Computed values

Within r²SCAN+rVV10, ZnCaBaP2 (Cmc2_1, #36) (at 300 kelvin) is found to have an upper cut-off frequency enclosing 50% of the integrated spectral thermal conductivity κ(ω) of 44 1/cm and an upper cut-off frequency enclosing 90% of the integrated spectral thermal conductivity κ(ω) of 154 1/cm.

Ga2Pt9Rh (P4/mmm, #123) was studied in r2SCAN meta-GGA, where its relative change in magnetic moment per unit volumetric strain, (dM/M)/(dV/V) equals 2.72 and its bulk modulus under hydrostatic loading equals 246 GPa.

Within optB88-vdW, AlAg2LaMg (I-4m2, #119) (cell parameters taken from MgLaCu2Al) is found to have an electronic DOS in a window of about ±0.2 eV centered on the Fermi energy of 0.795 states/eV per atom.

SnAg2Ca2 (C2/c, #15) was studied in r2SCAN meta-GGA, where its Ag 4d PDOS per atom integrated over occupied states equals 9.9, its barycentre of the filled part of the Ag 4d band referenced to the Fermi energy equals -5.35 eV, its Sn 5s PDOS per atom integrated over occupied states equals 1.7, its barycentre of the filled part of the Sn 5s band referenced to the Fermi energy equals -7.56 eV, its Sn 5p PDOS per atom integrated over occupied states equals 4.0 and its barycentre of the filled part of the Sn 5p band referenced to the Fermi energy equals -2.28 eV.

Within r²SCAN+rVV10 with HSE06 band edges, an Ag vacancy (V_Ag) in CdAg2SiTeSe3 (Cm, #8) is found to have an acceptor ionization energy (0/1−) of 0.10 eV and a (0/1−) acceptor level below the conduction band of 1.11 eV.

CuTe (C2/m, #12) was studied in r2SCAN meta-GGA, where its heat of formation equals -0.07 eV/atom. Experiment gives CuTe (Pmmn) a formation enthalpy of -23.6 kJ/mol (powder, 298 K, emf).

Within r2SCAN meta-GGA, Ru3Ta2Ge2 (R3m, #160) is found to have a hole eff. mass (ab plane) of 0.39 m₀ and a hole effective mass along [001] of 2.0 m₀.

The (010) surface plane of Al2CuAg2 (Imm2, #44) (7.5 Å thick film) was studied in SCAN+rVV10 (remark: doubtful: it includes the strain energy of another functional's geometry), where its surface formation energy equals 1.48 J/m².